Within r²SCAN, Mg8Co3Cu5Sb8 (R3m) is found to have a volume per atom of 19.3 Å^3/atom.
Li4Ba3Sb4 (Immm) was studied in r²SCAN+rVV10, where its enthalpy of formation equals -1.07 eV atom⁻¹.
Within SCAN+rVV10, a 2D sheet of Pd1 Se4 Sn1 (C2/m) (2-layer-thick film) is found to have a cleavage energy of 0.35 J m⁻².
Within r²SCAN, MoSi2(001)/Si(110) junction with Pt replacing Mo at the interface (1.59 x 10^14 cm^-2) (remark: the contact is strongly strained; a lone dopant may differ; an idealized interface; this method failed its lab check) is found to have a substitutional impurity energy in the bulk of the silicon, referenced to the principal interfacial site of 1.37 eV, an energy at the substitutional site in the second Si atomic layer relative to the main interface site of -0.03 eV, an energy for Mo-site substitution in the second MoSi2 atomic layer with respect to the main interfacial site of 0.00 eV and an E_rel (Mo site, MoSi2 interior, main interface site = 0) of 1.33 eV.
Within PET-OMat-S (machine-learned potential), O2 V1 (Cmcm) (biaxially strained by +0.75% in the (001) plane) is found to have an E_strained − E_unstrained of 0.850 meV/atom and an average in-plane stress (tensile positive) of 1.480 GPa.
O2 Sr1 Zn1 (R-3m) was studied in PBEsol+U, where its electron band mass equals 0.48 m_e.
Within r²SCAN, O11 Sr1 V6 (P6_3/mmc) is found to have a volume per atom of 10.5 Å^3/atom. Experiment gives O11 Sr1 V6 (P63/mmc) a volume of 10.70 Å³/atom (diffraction).
Electron carriers in ordered Zr0.75Ti0.25O2 (I-42m) was studied in HSE06 with spin–orbit coupling, where its Seebeck coefficient α for a doping density of 1e+18/cm³ at 600 K equals -788 μV/K, its Seebeck coefficient α for a doping density of 1e+19/cm³ at 600 K equals -589 μV/K, its Seebeck coefficient α for a doping density of 1e+20/cm³ at 600 K equals -391 μV/K and its Seebeck coefficient α for a doping density of 1e+21/cm³ at 600 K equals -196 μV/K.
PbHfO3/KTa0.25Nb0.75O3 on PbHfO3(001) was studied in a dielectric-dependent hybrid with spin–orbit coupling (remark: this method failed a lab check: barrier for electrons), where its conduction-band offset (second layer minus the first layer) equals -1.119 eV.
ZrNBr on TiNBr was studied in HSE06 with r²SCAN's spin-orbit shift, where its calculated band gap Eg of the bottom layer equals 1.60 eV and its calculated band gap Eg of the top layer equals 2.58 eV.
Co6 Ta1 Ti5 (Cmmm) was studied in r²SCAN, where its per-atom electron population of the occupied Ti(3d) states equals 2.9, its mean energy of the filled titanium 3d states measured from the Fermi level equals -2.31 eV, its per-atom electron population of the occupied Ta(5d) states equals 4.2, its mean energy of the filled tantalum 5d states measured from the Fermi level equals -2.81 eV, its per-atom electron population of the occupied Co(3d) states equals 7.8 and its mean energy of the filled cobalt 3d states measured from the Fermi level equals -2.68 eV.
Ga5 Pd1 Y1 (P4/mmm) was studied in r²SCAN, where its dNN(Pd–Ga) equals 2.57 Å, its Ga–Ga nearest-neighbor distance equals 2.74 Å and its dNN(Y–Ga) equals 2.97 Å.
Ir1 Mg1 Rh2 (Imm2) was studied in r²SCAN, where its interband contribution to ε2 at 3 eV equals 15 and its interband contribution to ε2 at 5 eV equals 5.6.
Within r²SCAN, Ca1 Mg2 P2 (P-3m1) is found to have a static εr of 13.4.
Ce1 Na1 P2 S6 (P-1) was studied in r²SCAN, where its Vzz(Na) equals 0.75 ×10²¹ V/m², its η of the EFG at Na equals 0.91, its Na quadrupolar coupling constant CQ (absolute value) equals 1.89 MHz and its highest nuclear quadrupole resonance frequency of sodium equals 1.07 MHz.
Co1 Mg4 (Ibam) was studied in WC, where its density of states N(E) averaged over approximately EF ± 0.2 eV equals 0.535 states/eV per atom, its spin polarization P close to the Fermi level equals -33.58 % and its largest atomic spin magnetic moment equals 1.012 Bohr magnetons.
C19H14Cl2N2O (P-1) was studied in r²SCAN+rVV10, where its enthalpy of formation equals -0.07 eV atom⁻¹.
Within r²SCAN, Co4In (I4/m) is found to have an interband contribution to ε2 at 0.5 eV of 35, an interband contribution to ε2 at 0.75 eV of 30, an interband contribution to ε2 at 1 eV of 26, an interband contribution to ε2 at 1.25 eV of 24, an interband contribution to ε2 at 1.5 eV of 20 and an interband contribution to ε2 at 2 eV of 17.
Ir1 V7 (I4/mmm) was studied in r²SCAN, where its ρλ along the worst axis equals 12.7 ×10⁻¹⁶ Ω m².
A neutral P_As center (site 1 of 2) in As6 In8 P1 Sb1 (Fmm2) (32-atom host supercell, chemical potentials taken from the elemental phases) was studied in r²SCAN, where its defect formation enthalpy ΔHf equals 0.08 eV.
Within r²SCAN+U, F4 K1 Pu1 (P4/mmm) is found to have a convex hull distance ΔE_hull of 0.0 meV/atom and a density of 6.00 g cm⁻³.
Within r²SCAN with HSE06 band edges, O vacancy in SrY2Si3O10 (P-1) (site 2i at 0.03 0.71 0.04) is found to have a zero-phonon energy for electron capture at a centre of charge +2 of 3.55 eV, an E_rel (e⁻ capture at q = +2) of 2.85 eV, an average phonon energy for electron capture in charge state +2 of 19 meV, a lower limit of the Huang-Rhys parameter for electron capture at q = +2 of 147.4 and a classical electron capture barrier ΔEb (initial charge +2) of 0.04 eV.
Within r²SCAN, C2 Cl2 Zr3 (P-3m1) is found to have a lowest principal plasma energy of 0.05 eV, an ωp,mid/ωp,max (principal values) of 1, an integrated solar absorptance A_sol of an optically flat surface of 56 %, a visible light transmittance of a film 200 nm thick of 2 %, a localised surface plasmon Q factor (−ε1/ε2) for 555 nm light of 0.00 and a reflectivity R(λ = 555 nm) of 19 %.
Within r²SCAN+U shifted to the HSE06 gap, Mn1 Na4 O6 Sb1 (P1) is found to have a n(0) of 1.82, a high-frequency dielectric constant of 3.30, a refractive index at 589 nm of 1.86, an optical birefringence (λ → ∞) of 0.161, a Δn at 589 nm of 0.187 and an Abbe number Vd of 20.